HSEsol predicts that pyrite-type CdS2 in Pa-3 has an E_f of -0.46 eV per atom.
PBE0 gives Hf on In's site next to a vacancy of In in bixbyite In2O3 in Ia-3 (remark: the host may rearrange around Hf_In–v_In(+1)) a (+1/-2) charge transition level above the VBM of 2.14 eV.
r2SCAN gives monoclinic BiNiSn6 in #12 a mean net atomic charge of Ni from Bader analysis of -0.59 e, a mean net atomic charge of Sn from Bader analysis of 0.14 e and a mean net atomic charge of Bi from Bader analysis of -0.22 e.
r²SCAN+rVV10 predicts that tetragonal Ba2InO4 in #139 has a bulk modulus B of 102 GPa.
r²SCAN+D3(BJ) gives triclinic C14H12O8S4 in #2 (uniaxially strained by -1% along [001]) a unit-cell edge length a of 6.856 Å, a b of 7.784 Å, a lattice constant c of 8.287 Å, a crystallographic density D_x of 1.738 g cm⁻³, an average nearest-neighbor distance ⟨d_NN⟩ of 1.249 Å and a minimum distance from S to its nearest neighbors of 1.735 Å. Experiment gives C14H12O8S4 (P-1) a = 6.867, b = 7.878, c = 8.434 Å (single crystal, 100 K, single-crystal X-ray diffraction, on the paper's own axes).
r2SCAN gives monoclinic Al2Ca3P4 in #15 an effective LO phonon energy ħω_LO of 35 meV.
HSE06 gives substitutional N on the S site (NS) in monoclinic Br2LaS2Sb in #14 (4e site (0.16, 0.67, 0.8)) (remark: further charges may be stable) a (+1/-1) charge transition level above the VBM of 0.74 eV and a (+1/-1) charge transition level below the CBM of 2.25 eV.
PBEsol predicts that monoclinic HgMg4SeTe4 in #8 has a unit-cell edge length a of 7.794 Å, a b of 4.509 Å, a lattice constant c of 18.46 Å, a crystallographic density D_x of 4.586 g cm⁻³, an average nearest-neighbor distance ⟨d_NN⟩ of 2.725 Å and a mean separation ⟨d⟩ between magnesium and its 4 closest neighbors of 2.745 Å.